First-principles data

We ran r2SCAN+rVV10 on cubic Cs3TbF6 [Fm-3m] (remark: 4f moments left out) and found that its net magnetic moment is 0.00 μB per atom.
When tetragonal CuBe2AlTe4 [I-4] is calculated with r2SCAN+rVV10, the net magnetic moment is 0.00 μB per atom.
When K2UTiTe4 [P2/m] is calculated with r2SCAN+rVV10, the net magnetic moment is 0.50 μB per atom.
We ran DFT-PBEsol on orthorhombic Cr2FeAl [Pmmm] (+1.2% (001) biaxial strain) (remark: doubtful) and found that its net magnetic moment is 0.24 μB per atom.
We ran HSE12s on orthorhombic LaCo2As2 [Fmmm] and found that its net magnetic moment is 0.80 μB per atom. Experiment gives LaCo2As2 (I4/mmm) a net moment of 0.176 μB/atom (with 1.98 Co atoms per formula unit, at 10 K, from the magnetisation in a field, on a polycrystal).
When monoclinic Na2Sc2VO6 [C2/m] is calculated with r2SCAN+U, the net magnetic moment is 0.09 μB per atom.
We ran DFT-HSE06 on A-type neodymium(III) oxide (remark: 4f moments left out) and found that its net magnetic moment is 0.00 μB per atom.
When Nb3V3GeSi2 [P-62m] is calculated with DFT-r2SCAN, the net magnetic moment is 0.42 μB per atom.
When orthorhombic Hf3Co4Si4 [Immm] is calculated with DFT-r2SCAN, the net magnetic moment is 0.17 μB per atom.
When orthorhombic KGd2CuSe4 [Cmcm] is calculated with r2SCAN+rVV10, the net magnetic moment is 0.00 μB per atom.
We ran DFT-PBEsol on cubic FeCoPt6 [Fm-3m] (periodic 1/1 multilayer) and found that its net magnetic moment is 0.86 μB per atom.
When rhombohedral Sr6YCr(BO3)6 [R-3] is calculated with r2SCAN+U, the net magnetic moment is 0.09 μB per atom.
When rhombohedral Pt2Co3 [R-3m] is calculated with HISS, the net magnetic moment is 1.36 μB per atom.
When UNi2SiC [Cmcm] is calculated with DFT-r2SCAN, the net magnetic moment is 0.00 μB per atom.
We ran r2SCAN+U on triclinic MnTa3(PO4)6 [P1] and found that its net magnetic moment is 0.12 μB per atom.
When tetragonal Cu2(NH3)4SO4 [I-42d] is calculated with r2SCAN+U, the net magnetic moment is 0.00 μB per atom.